DFT results

Compound, Space group, System, lab value, Theory, Remark, Result
L10 PtCd, -, -, -, r2SCAN, -, reflectance (450 nm) 50 %; reflectance (550 nm) 56 %; reflectance (633 nm) 60 %; reflectance (650 nm) 60 %
MgZnNa2F6, Fm-3m, -, -, HSE06, -, lowest optical phonon at the zone centre (negative if imaginary) -131.5 cm⁻¹
Si64Se, P-43m, -, -, r2SCAN, "has imaginary modes; may be too low, without LO-TO splitting", highest phonon frequency 506 cm-1
TaNb3C2N2, P-6m2, "(11-20) face, film thickness 4.5 Å", -, HSE06, doubtful: it includes the strain energy of another functional's geometry, surface energy 3.12 J/m2
HfZr3Si2, Fmm2, -, -, r2SCAN, -, states at the Fermi level per eV per atom of its element (Hf 5d) 0.55; states at the Fermi level per eV per atom of its element (Zr 4d) 0.54; states at the Fermi level per eV per atom of its element (Si 3p) 0.092
ilmenite-type LiNbO3, -, "Nb-site Se, on 1 of 8 sublattice sites", -, r2SCAN, -, net spin moment of the cell 1 μB; largest spin moment on one atom 0.149 μB
InSb, P4/nmm, -, -, r2SCAN, doubtful: it relaxed to a cell whose proportions differ from the given one's by over 8%, density of states within about 0.4 eV of the Fermi level 0.349 states/eV per atom; highest zone-centre vibration of the computed cell 159.8 cm⁻¹
PdAuZn, I4mm, +2.25% biaxial strain parallel to (001), -, PET-OMAD-S (machine-learned potential), -, lowest optical phonon at the zone centre (negative if imaginary) 104.8 cm⁻¹
Y4Ni3FeO12, P-1, -, -, r²SCAN+U, -, plasma frequency 1.46 eV; rms Fermi velocity 2.64 ×10⁵ m/s; resistivity times mean free path 67.8 ×10⁻¹⁶ Ω m²; lowest plasma frequency 1.28 eV; highest plasma frequency 1.63 eV; resistivity times mean free path along best axis 53.1 ×10⁻¹⁶ Ω m²
YAu2, I4/mmm, -, -, r2SCAN, -, permittivity at 633 nm (ε1) 0.52; permittivity at 633 nm (ε2) 21
Ca2Ti3O8, C2/m, "Ti-site Nb, Wyckoff position 4h (0, 0.27, 0.5)", -, HSE06, further charges may be stable, transition level above valence band (+1/0) 3.80 eV; transition level below conduction band (+1/0) 0.62 eV
Ru2CoPt4Cu, P4/mmm, -, -, HISS, -, theoretical band gap 0.00 eV
TaAu3Po4, P-43m, -, -, r²SCAN+rVV10, -, field gradient Vzz (Ta) 0.00 ×10²¹ V/m²; field gradient Vzz (Po) -24.8 ×10²¹ V/m²; field gradient's asymmetry (Po) 0.00
K2Sc2NpSe6, C2/m, -, -, HSE06, -, theoretical band gap 2.29 eV
CrSn3Se6, R3, -, -, r²SCAN+rVV10, -, field gradient Vzz (Cr) -0.70 ×10²¹ V/m²; field gradient's asymmetry (Cr) 0.00; quadrupole coupling size (Cr) 2.54 MHz; highest NQR line (Cr) 1.27 MHz
chalcopyrite CuInS2, I-42d, -, formation enthalpy -221.7 kJ/mol, vdW-DF2, -, energy of formation -0.57 eV/atom
Sr3GeO, Pnma, "Ge and Sr on each other's sites, charge: 0", -, r²SCAN+rVV10, -, energy to exchange two nearby atoms 6.95 eV
Ca3IrAl3Ge2, P-62m, -, -, r2SCAN, -, states at the Fermi level 0.70 per eV per atom
RbPd2O3, R-3m, -, -, r2SCAN, -, electron density of states mass 13 m_e; effective density of conduction states at 300 K 1.2e+21 per cm³; distance to the next conduction band 0.01 eV; hole mass 2.5 m_e; hole density of states mass 7.7 m_e; effective density of valence states at 300 K 5.3e+20 per cm³
BiVO3, P21/c, -, -, "HSE06, on the structure from r²SCAN+U, of the electrons alone, at long wavelengths", -, refractive index 2.555; birefringence 0.051
NaClO4, Pnma, -, -, r2SCAN, -, field gradient Vzz (Na) -0.50 ×10²¹ V/m²; field gradient's asymmetry (Na) 0.02; quadrupole coupling size (Na) 1.26 MHz; highest NQR line (Na) 0.631 MHz; field gradient Vzz (Cl) 0.41 ×10²¹ V/m²; field gradient's asymmetry (Cl) 0.10
HfZrON2, I4mm, -, -, r2SCAN, -, bulk over shear modulus 3.79; longitudinal sound speed 6.08 km/s; transverse sound speed 2.69 km/s; mean sound speed 3.03 km/s; Debye temperature 347 K; minimum lattice thermal conductivity 0.94 W/(m K)
RhGeTe, Pbca, -, -, r²SCAN's bands fitted to HSE06's (with spin-orbit coupling), -, "band gap of the bands used, in HSE06 with spin-orbit coupling 0.64 eV"
Rb2CaHgF6, Fm-3m, -, -, GW (G0W0 from HSE06), -, theoretical smallest direct gap 7.811 eV